Computed values

[r²SCAN] tetragonal Li2IrPtCd2In2 [P-4m2, No. 115]: first-neighbor distance r(Ir–In) = 2.79 Å, first-neighbor distance r(Li–In) = 2.79 Å, first-neighbor distance r(Li–Cd) = 2.80 Å, first-neighbor distance r(Pt–Cd) = 2.81 Å
[r²SCAN+rVV10 with HSE06 band edges] barium oxide (100)/thorium oxysulfide (001) interface: valence band offset of the film with respect to the substrate = 1.23 eV, conduction band offset of the film with respect to the substrate = 2.61 eV
[r²SCAN] orthorhombic Sc3TiSb4 [Cmmm, No. 65]: volume = 24.5 Å³/atom
[r²SCAN+U] ZnFe2V3O11 [P-1]: highest spin moment in any atom-centred sphere = 3.86 μ_B
[r²SCAN] LiNbO3-type MgTiO3 [R3c]: volume = 10.2 Å³/atom [expt.: MgTiO3 (R-3): volume 10.25 Å³/atom (diffraction)]
[the study of a defect (r²SCAN+rVV10, along one configuration coordinate)] MgBe2S3 [Cmc21], P on S's site: acceptor emission bandwidth at RT = 0.44 eV, total Huang-Rhys (HR) factor of the defect centre = 8.8
[r²SCAN+rVV10] orthorhombic K2SrBr4 [Pbam, No. 55]: G = 8.1 GPa, modulus of elasticity in tension = 21.2 GPa, Poisson's ratio = 0.30, volumetric mass density = 3.24 g cm⁻³, bulk modulus B = 17.5 GPa, A_U = 0.35
[r²SCAN+rVV10] PbInI2Cl [Cmcm]: m_h* (∥ a) = 0.57 m_0, hole effective mass along the c axis = 1.1 m_0, b-axis hole mass m_h,b = 3.4 m_0